Simulation summary

formula	space group	case	functional	remark	net magnetic moment μ [Bohr magnetons per atom]	lab value
CuMg28AuAl2O32	Cmmm	-	r2SCANh	-	0.00	-
Co4 Fe3 Ge1	P4/mmm, #123	at 4 GPa	DFT (LDA)	-	1.76	-
Bi2O2(SO4)	C2/c	-	DFT-r2SCAN	-	0.00	-
Na2 Ni2 O6 Te1	C2/m, #12	-	DFT-r2SCAN	-	0.00	-
Co12 Fe1 Pt3	P4/mmm, #123	-	DFT-PBEsol	-	1.49	-
pyrochlore Lu2V2O7	-	-	r2SCAN+U	-	0.18	net moment = 0.176 μB/atom (at 5 K, by magnetisation measurements, on a polycrystal)
Na1 O12 Sr3 Ti4	Im-3m, #229	-	DFT-r2SCAN	the magnetic order is undecided	0.05	-
Ba2La2Co4O11	P2/m	-	r2SCAN+U	-	0.00	-
Mn2 Sc1 Si2	I4/mmm, #139	-	DFT-r2SCAN	-	0.00	-
Fe2 Pt6 Rh1	C2/m, #12	-	DFT-r2SCAN	-	1.09	-
Eu1 Ge2 Mg2	Fmmm, #69	-	BEEF-vdW	-	1.42	-
face-centered cubic barium metal	-	-	rev-vdW-DF2	-	0.00	-